Computed values

At the r2SCAN level, AuGeY2 (#38) shows a states at Fermi level with spin-orbit coupling of 0.31 per eV per atom.
According to r²SCAN with hybrid band edges, amorphous Si0.9Ho0.1O1.95 on GaN (remark: a learned potential made the glass; this method failed a lab check: barrier for electrons; 4f levels left out) has an electron barrier of 3.545 eV.
At the r2SCAN level, magnesium sesquicarbide(001) (#58) (outermost layer Mg2C3, subsurface Mg2C3, from the bulk band edges) shows a surface electron affinity of 2.29 eV.
At the r²SCAN with HSE06 band edges level, interstitial Ge in CaGeO3 perovskite (Pnma) (in the growth that favours it most) (remark: further charges may be stable) shows a formation energy with Fermi level at valence band top (charge 0) of 8.32 eV.
According to HSE06, Nb3Pt4 (#139) has a volume of 16.4 Å³ per atom.
At the r²SCAN+U level, O24Sb3V7 (#1) shows an electron effective mass of 7.70 electron masses.
According to r²SCAN+rVV10, Cs2MnSe3 (Cmcm) has a field gradient Vzz (Cs) of 5.66 ×10²¹ V/m², a field gradient's asymmetry (Cs) of 0.54, a quadrupole coupling size (Cs) of 0.470 MHz, a highest NQR line (Cs) of 0.098 MHz, a field gradient Vzz (Mn) of -1.64 ×10²¹ V/m² and a field gradient's asymmetry (Mn) of 0.40.
According to r²SCAN+rVV10, La6ScSe8 (#225) has an interband ε2 (0.5 eV) of 13, an interband ε2 (0.75 eV) of 9.5, an interband ε2 (1 eV) of 3.7, an interband ε2 (1.25 eV) of 1.3, an interband ε2 (1.5 eV) of 1.3 and an interband ε2 (2 eV) of 2.2.
According to r²SCAN+rVV10, PS3Te (#14) has a formation energy of -0.09 eV per atom.
At the r²SCAN+D3(BJ)-ATM level, Al5Ga2GeSb8 (#5) (middle pair) shows an interaction energy of the pair (negative for attraction) of -0.007 eV.
According to r2SCAN, GaPdSc(100) (#62) (outermost layer Sc, subsurface Sc) has a work function of 2.69 eV.
At the r2SCAN level, La2IrZn2 (C2/m) shows a states at Fermi level with spin-orbit coupling of 0.66 per eV per atom and a cohesive energy with spin-orbit coupling of 3.95 eV/atom.
According to r2SCAN, wolframite-type gallium niobate has a density of 5.91 g/cm³, an energy above competing phases of -11 meV/atom and a cohesive energy of 6.00 eV/atom.
According to r²SCAN+rVV10 with HSE06 band edges, the cubic Gd2O3(110)/cubic Cu3VS4(110) heterojunction (remark: 4f levels left out) has a valence offset (film less substrate) of -1.83 eV and a conduction offset (film less substrate) of 1.56 eV.
At the PET-OMAD-S (machine-learned potential) level, I8KRb3 (#8) shows a lowest optical phonon at the zone centre (negative if imaginary) of 14.73 cm⁻¹.
According to r2SCAN, CoFe6Mn (#166) has a volume of 12.0 Å³ per atom.
At the r2SCAN level, CaFe5Si3 (#63) shows an electrons per atom (filled shells, Fe 3d) of 6.8, a band centre from the Fermi level (filled shells, Fe 3d) of -2.80 eV, an electrons per atom (filled shells, Si 3p) of 3.3 and a band centre from the Fermi level (filled shells, Si 3p) of -3.64 eV.
According to HSE06 with spin–orbit coupling, a CdTe/Hg0.3125Cd0.6875Te heterostructure, coherently strained to (110)-oriented CdTe has an electron barrier from the first layer into the second of -0.403 eV, a hole barrier from the first layer into the second of -0.167 eV, a calculated first layer's gap of 1.266 eV and a calculated second layer's gap of 0.696 eV.
According to BLYP, barium iron tantalate (#123) (ε_biax = +1.6% in the (001) plane) (remark: not the ground state) has a magnetic moment of 0.44 μB per atom.
According to HSE06, Co2LiO6Te (#1) has a calculated least direct gap of 2.25 eV and a calculated band gap with spin-orbit coupling of 1.84 eV.
At the r2SCAN level, Ba2Pd2In (C2/c) shows a states at the Fermi level per eV per atom of its element (Ba 5d) of 0.31, a states at the Fermi level per eV per atom of its element (Pd 4d) of 0.13, a states at the Fermi level per eV per atom of its element (In 5s) of 0.028 and a states at the Fermi level per eV per atom of its element (In 5p) of 0.46.
According to r2SCAN, MnP-type IrSi (Pnma) has a volume of 14.1 Å³ per atom. Experiment gives it a volume of 13.99 Å³/atom (diffraction).
At the r2SCAN level, Bi3Pt4SbSc4 (#215) shows a calculated band gap of 0.00 eV.
At the PBEsol level, aluminum antimonide (#216) (ε_biax = +0.8% in the (110) plane) (remark: without LO-TO splitting) shows a highest zone-center phonon of 309 cm⁻¹. When unstrained AlSb (F-43m) is measured, the highest zone-centre phonon is 319 cm⁻¹ (infrared reststrahlen reflectivity).
According to r2SCAN, Fe7Ge (#166) has a largest atomic moment of 2.80 μB, a magnetisation of 2.20 T, a size of the spin polarisation at Fermi level of 17 % and a lead of parallel spins over the best other order of 50 meV per magnetic atom.
At the OFR2 level, a Se-on-Te substitution (Se_{Te}) in Te2V3 (#139) (site fraction 1/10) (remark: doubtful: it includes the strain energy of another functional's geometry) shows a substitution energy of -0.80 eV.
According to r2SCAN, Ca2GePd2 (#43) has a volume of 21.4 Å³ per atom.
At the HSE06 level, InPd3 (#221) shows a density of states within about 0.2 eV of the Fermi level of 0.417 states/eV per atom and a mean Fermi velocity of 6.505 10⁵ m/s.
At the r2SCAN level, dimolybdenum trisulfide (#11) shows a bulk over shear modulus of 1.60, a longitudinal sound speed of 5.79 km/s, a transverse sound speed of 3.38 km/s, a mean sound speed of 3.75 km/s, a Debye temperature of 436 K and a minimum lattice thermal conductivity of 1.1 W/(m K).
At the r²SCAN with spin–orbit coupling level, holes in Ba2GeO4 (P21/c) shows a Seebeck coefficient at 300 K (doping 1e+18 per cm³) of 674 μV/K, a Seebeck coefficient at 300 K (doping 1e+19 per cm³) of 476 μV/K, a Seebeck coefficient at 300 K (doping 1e+20 per cm³) of 281 μV/K and a Seebeck coefficient at 300 K (doping 1e+21 per cm³) of 110 μV/K.
At the r2SCAN level, F8Ra2Re (#12) shows a calculated least direct gap of 3.81 eV and a calculated band gap with spin-orbit coupling of 2.24 eV.
At the HSE06 level, Rh2CoGa (P4/mmm) shows a calculated band gap of 0.00 eV.